Calculated properties

YbAuBi in P63mc by r2SCAN+SOC (remark: The undoped crystal's own electrons and holes change the coefficient by 10 μV/K or more up to 10²¹ per cm³ at 300 K, up to 10²¹ at 600 K and up to 10²¹ at 900 K, and the second set's often at heavier doping and lower temperature too. Those values, of which some even have their sign reversed, hang on the overlap, and on giving electrons and holes the same relaxation time. r2SCAN can close a real gap) → intrinsic carrier density at 300 K 4.8e+20 cm^-3, intrinsic carrier density at 600 K 1.2e+21 cm^-3, intrinsic carrier density at 900 K 2.2e+21 cm^-3
Au6InSn3 in Cmc21 by optB88-vdW → average DOS within approximately ±0.4 eV of the Fermi level 0.348 states/eV per atom
Ti2Co2Ir2GaAl in P-4m2, (101) facet, terminated by a half layer of Co, with 2 Ti beneath by r2SCAN → vacuum work function 3.69 eV
Li2FePd3O8 in R-3m by r2SCAN → mean atomic volume 11.1 Å³ per atom
MnCo2Sn in Fm-3m, (001)-plane biaxial strain: +1.5% by r2SCAN → minimum optical phonon frequency ω_min at the Γ point (imaginary modes negative) 197.6 1/cm
BaCuAs in P-6m2 by r2SCAN+rVV10 shifted to the HSE06 gap → static refractive index n(0) 3.37, optical dielectric constant 11.3, n at 589 nm 5.17, double refraction at long wavelengths 0.496, birefringence value (Δn) at λ = 589 nm 1.140, absorption threshold for vertical transitions at α = 1 μm⁻¹ 1.48 eV
Tl2CdI2Cl2 in I4/mmm by r2SCAN+rVV10 → mean atomic volume 33.0 Å³ per atom
PbCdI4 in C2/m, isolated sheet, 2 monolayers by r2SCAN+D3(BJ) → cleavage energy 0.19 J m-2
Co3Ir in Cmmm by r2SCAN+SOC → spin-only saturation magnetization μ₀M_s 1.61 T
SrGeO3 in P-1 by r2SCAN → incompressibility 72 GPa; vs expt.: SrGeO3 (Pm-3m): bulk modulus = 194 GPa (powder X-ray diffraction in a diamond anvil cell)
Pd8Bi2As in C2/m by r2SCAN → optical reflectivity R at 450 nm 50 %, optical reflectivity R at 550 nm 56 %, optical reflectivity R at 633 nm 58 %, optical reflectivity R at 650 nm 59 %
La2MgNiBi in P4/mmm by r2SCAN+rVV10 → Re(ε) at 633 nm 7.1, imaginary part of the relative permittivity at 633 nm 20
La2MgZn4Ga3 in P-4m2 by r2SCAN → optical reflectivity R at 450 nm 56 %, optical reflectivity R at 550 nm 55 %, optical reflectivity R at 633 nm 56 %, optical reflectivity R at 650 nm 55 %
P63/mmc Tb(10-10) on P63/m Si3N4(10-10) by r2SCAN+rVV10 (remark: this method failed a lab check: work of separation) → W_sep 3.21 J m-2
Sr3Pt2Bi3 in Cmcm by r2SCAN+rVV10 → ε2^inter(0.5 eV) 29, ε2^inter(0.75 eV) 19, ε2^inter(1 eV) 15, ε2^inter(1.25 eV) 13, ε2^inter(1.5 eV) 13, ε2^inter(2 eV) 13
CaMnF4 in P4/nbm by r2SCAN+U → number of electrons in occupied 3d states per Mn atom 5.1, band center ε_3d − E_VBM of occupied Mn states -1.22 eV, number of electrons in occupied 2p states per F atom 5.8, band center ε_2p − E_VBM of occupied F states -3.50 eV
Ba6Rh5O15 in R32 by r2SCAN → calculated Eg 0.33 eV
amorphous Sb16Ge14Se53Te17 by r2SCAN+rVV10 (remark: a learned potential made the glass) → vibrational specific heat (harmonic, T = 100 K) 0.197 kJ/(kg K), vibrational specific heat (harmonic, T = 150 K) 0.229 kJ/(kg K), vibrational specific heat (harmonic, T = 200 K) 0.244 kJ/(kg K), vibrational specific heat (harmonic, T = 250 K) 0.252 kJ/(kg K), vibrational specific heat (harmonic, T = 300 K) 0.256 kJ/(kg K), vibrational specific heat (harmonic, T = 400 K) 0.261 kJ/(kg K)
TiMo2Se2S4 in P3m1 by r2SCAN+rVV10 → abs. cross section per particle volume (small sphere in water, 400–700 nm) 5.7 μm²/μm³, abs. cross section per particle volume (small sphere in water, 700–1350 nm) 2.2 μm²/μm³
CrMoSe2S2 in P-6m2 by r2SCAN → Curie-Weiss temperature θCW -1330 K
Y4ZnSeS2 in P2/m by r2SCAN → average atomic basin volume of yttrium from Bader analysis 16.1 Å³, average atomic basin volume of zinc from Bader analysis 31.2 Å³, average atomic basin volume of selenium from Bader analysis 31.0 Å³, average atomic basin volume of sulfur from Bader analysis 28.0 Å³
P-3m1 CaCd2As2(0001) on R-3m TlErS2(0001) by r2SCAN+rVV10 → W_sep 0.29 J m-2, d_min (film–substrate) 2.95 Å, interface dipole Δ 0.33 eV
CsCrP2Se7 in C2 by r2SCAN+rVV10 → electron DOS effective mass 1.7 m_0, effective DOS Nc (T = 300 K) 5.4e+19 cm^-3, CB1–CB2 separation within the CBM spin channel 0.05 eV, mh* 6.6 m_0, density of states effective mass of holes 5.3 m_0, Nv at 300 K 3.1e+20 cm^-3
C4H2KN3O in P21/c by r2SCAN+rVV10 → incompressibility 21 GPa